According to HSE06 hybrid DFT, SiO2 (Fdd2) has a calculated smallest direct gap of 7.62 eV. Experiment gives SiO2 (P42/mnm) an optical gap of 8.75 eV (single crystal, 290 K, optical absorption threshold).
At the r2SCAN meta-GGA level, trigonal Ga3B3As4Bi2 (P3m1) shows an atomic volume of 20.6 Å^3/atom.
According to HSE06 hybrid DFT, monoclinic AgIrS2 (P21/m) has a calculated smallest direct gap of 2.10 eV, a calculated band gap including spin-orbit coupling of 1.82 eV and a calculated SOC-corrected minimum direct gap of 2.10 eV.
At the r2SCAN meta-GGA level, monoclinic Mg2PtGa2 (C2/m) shows a real relative permittivity (n² − k²) at 633 nm of -12 and an imaginary part of the dielectric function at 633 nm of 16.
At the r²SCAN+rVV10 level, hexagonal GaN (11-20) grown on cubic CaO (100) shows a work of separation of 0.857 J m⁻², a minimum interfacial distance of 1.98 angstrom and an interface dipole of 2.11 eV.
At the r2SCAN meta-GGA level, monoclinic LiMgScNb6O11 (P21/m) shows a magnetization M of 0.00 μ_B/atom.
At the r2SCAN meta-GGA level, orthorhombic TlCm3O6 (Cmc21) shows an electron DOS mass mde of 0.44 m₀, an effective DOS Nc (T = 300 K) of 7.3e+18 cm^-3, a separation between the lowest conduction band and the next one of the same spin of 0.41 eV, an effective hole mass of 8.9 m₀, an effective hole mass for density of states calculations of 5.3 m₀ and a hole effective density of states (Nv) at 300 K of 3e+20 cm^-3.
At the DFT-LDA level, orthorhombic Ti4Bi2Sb5As (Amm2) (biaxially strained by +1.2% in the (010) plane) shows an atomic volume of 21.1 Å^3/atom.
At the r2SCAN meta-GGA level, tetragonal Ag5Zn4Al (P4/mmm) shows a shear modulus of elasticity of 25.5 GPa, a modulus of elasticity of 71.0 GPa, a lateral contraction ratio ν of 0.39, a theoretical density of 8.81 g/cc, a bulk modulus B of 109 GPa and a universal anisotropy factor AU of 19.
According to r2SCAN meta-GGA, hexagonal DyNiZn (P-62m) has an absorptive part of the interband relative permittivity at 3 eV of 12 and an absorptive part of the interband relative permittivity at 5 eV of 5.8.
At the r2SCAN meta-GGA level, tetragonal Mg3CuAu12 (P4/mmm) shows a minimum Au–Au interatomic distance of 2.83 angstrom, a nearest-neighbour bond length d(Cu–Au) of 2.83 angstrom and a nearest-neighbour bond length d(Mg–Au) of 2.88 angstrom.
According to r2SCAN meta-GGA, Li2CeTmSe4 (P2/m) has a local magnetic moment on Ce excluding the Tm 4f moments of 1.01 Bohr magnetons.
According to HSEsol, monoclinic AgTeO3 (P21/m) has a calculated minimum direct band gap of 3.048 eV.
According to r²SCAN+U, monoclinic Ba3Cr2ZrO9 (C2) has an antiferromagnetic transition temperature of 60 K, a T_MFA of 116 K, a Weiss temperature θW of 23 K, a magnon band width of 52 meV, a maximum spin-wave velocity of 9.5 km s⁻¹ and a smallest spin wave velocity of 3.3 km s⁻¹.
At the r²SCAN+rVV10 level, tetragonal BaBi2Sb (P4/mmm) shows an EFG tensor eigenvalue Vzz for Ba of 2.20 ×10²¹ V/m², an EFG asymmetry parameter η at the Ba site of 0.00, a magnitude of CQ(Ba) of 12.6 MHz, a highest Ba NQR frequency of 6.28 MHz, an EFG tensor eigenvalue Vzz for Bi of 57.8 ×10²¹ V/m² and an EFG asymmetry parameter η at the Bi site of 0.12.
At the r2SCAN meta-GGA level, SmIn2Ga3O9 (P63cm) (temperature: 300) shows a r2SCAN Boltzmann-transport lattice thermal conductivity κl along the best-conducting direction at 300 K of 13.36 W/mK, an average lattice thermal conductivity κL at 300 K without isotope scattering (Boltzmann transport equation, r2SCAN) of 11.66 W/mK, a proportion of heat-carrying phonon scattering due to four-phonon interactions in an r2SCAN BTE calculation at 300 K of 5.0 %, a phonon MFP at 50% of cumulative κL at 300 K from the Boltzmann transport equation with r2SCAN of 97.0 nm, a r2SCAN phonon thermal conductivity in the a direction at 300 K from Boltzmann transport theory of 10.49 W/mK and a phonon thermal conductivity along b at 300 K from r²SCAN Boltzmann transport calculations of 10.49 W/mK.